With r2SCAN meta-GGA, we obtain for Ta₂Ca₃O₈ (R3̄m, No. 166) a lowest optical phonon at the zone centre (negative if imaginary) of -85.72 cm⁻¹.
With r2SCAN+rVV10, we obtain for Nd₃KTe₈ (P2₁/c, No. 14) an energy of formation of -1.34 eV/atom.
With r2SCAN meta-GGA, we obtain for the (1 0 7) surface plane of Ga₈Ho₃ (Immm, No. 71) a work function of 4.19 eV.
Calculations on InMgSr₂ (P4/mmm, No. 123) with r2SCAN meta-GGA yield a quadrupole coupling size (Mg) of 3.49 MHz, a highest NQR line (Mg) of 1.05 MHz, a field gradient Vzz (In) of 7.78 ×10²¹ V/m², a field gradient's asymmetry (In) of 0.00, a quadrupole coupling size (In) of 145 MHz and a highest NQR line (In) of 24.2 MHz.
Calculations on crystalline Zr3NbN4 on amorphous HfO2 with 7 O/nm² between them with r2SCAN meta-GGA (remark: a learned potential made the glass; this method failed its lab check) yield an effective work function of 4.591 eV.
With HSE06 hybrid DFT, we obtain for CrCoLiO₄ (C2/c, No. 15) a calculated band gap of 1.85 eV.
Calculations on rock-salt ytterbium monosulfide (Fm3̄m, No. 225) with rev-vdW-DF2 yield a lattice constant a of 5.528 Å. As measured, it has a = 5.696 Å (cubic).
Calculations on C₅H₄BrClCuN (P2₁/c, No. 14) with r2SCAN+rVV10 yield an elastic constant (C11) of 33.9 GPa, an elastic constant (C12) of 12.1 GPa, an elastic constant (C13) of 7.2 GPa, an elastic constant (C22) of 25.3 GPa, an elastic constant (C23) of 9.2 GPa and an elastic constant (C33) of 22.5 GPa.
With r2SCAN meta-GGA, we obtain for Hf5CuZn4 (P4/mmm) a field gradient Vzz (Cu) of -1.23 ×10²¹ V/m², a field gradient's asymmetry (Cu) of 0.00, a quadrupole coupling size (Cu) of 6.56 MHz and a highest NQR line (Cu) of 3.28 MHz.
Calculations on Ni₄FeY (P6̄m2, No. 187) with r2SCAN meta-GGA yield an interband ε2 (0.5 eV) of 66, an interband ε2 (0.75 eV) of 63, an interband ε2 (1 eV) of 54, an interband ε2 (1.25 eV) of 43, an interband ε2 (1.5 eV) of 30 and an interband ε2 (2 eV) of 24.
Calculations on Np₂PaRb₃Se₆ (C2/m, No. 12) with r2SCAN+rVV10 yield a magnetisation of 0.31 T and a spin polarisation at Fermi level of 100 %.
Calculations on O3-NaScO2 (R-3m) with r2SCAN meta-GGA yield a volume of 11.6 Å³/atom. Experiment gives NaScO2 (R-3m) a volume of 11.77 Å³/atom (diffraction).